Computed values

We ran optB86b-vdW on orthorhombic Cs$_{2}$HgSe$_{2}$ in Pbam and found that its formation energy is -0.92 eV/atom.
We ran SCAN on tetragonal Rh$_{2}$SnV in I4/mmm and found that its formation energy is -0.51 eV/atom.
We ran rev-vdW-DF2 on monoclinic Bi$_{2}$FNaS$_{3}$ in P2$_{1}$/m (remark: doubtful: it includes the strain energy of another functional's geometry) and found that its formation energy is -1.04 eV/atom.
We ran r²SCAN+rVV10 on tetragonal CsAuBr3 perovskite in I4/mmm and found that its formation energy is -1.03 eV/atom.
When trigonal GeSe$_{3}$Sn in P$\bar{3}$1m is calculated with r²SCAN+rVV10, the formation energy is -0.34 eV/atom.
When hexagonal CaNi$_{3}$Si$_{2}$ in P6/mmm is calculated with r2SCAN, the formation energy is -0.59 eV/atom.
As measured, Th3N4 (R-3m) has a formation enthalpy of -1290 kJ/mol (298 K, direct measurement of the heat of formation). When Th3N4 in I-43d is calculated with r2SCAN, the formation energy is -1.73 eV/atom.
When rhombohedral P$_{2}$Rh$_{7}$Sr$_{3}$ in R$\bar{3}$m is calculated with r2SCAN, the formation energy is -0.69 eV/atom.
When Cs4CdSc2Cl12 in R-3m is calculated with rSCAN (remark: doubtful: it includes the strain energy of another functional's geometry), the formation energy is -2.26 eV/atom.
When Sr3UO6 (P21) is measured, the formation enthalpy is -760.2 kcal/mol (298 K, solution calorimetry). When monoclinic Sr$_{3}$UO$_{6}$ (tristrontium uranate) in P2$_{1}$/c is calculated with r²SCAN+U, the formation energy is -3.35 eV/atom.
When YSi2 in Cmcm is calculated with r2SCAN, the formation energy is -0.51 eV/atom.
When trigonal Br$_{6}$CsPbTl in P312 is calculated with r²SCAN+rVV10, the formation energy is -1.04 eV/atom.
When cubic BaBiLuO$_{6}$Sr in F$\bar{4}$3m is calculated with r2SCAN, the formation energy is -2.64 eV/atom.
When orthorhombic BiO$_{3}$Rh in Pnma is calculated with r2SCAN, the formation energy is -1.07 eV/atom.
When BaZnOTe in P63mc is calculated with r2SCAN, the formation energy is -1.84 eV/atom.
When cubic AgSbSn in F$\bar{4}$3m is calculated with r2SCAN, the formation energy is 0.12 eV/atom.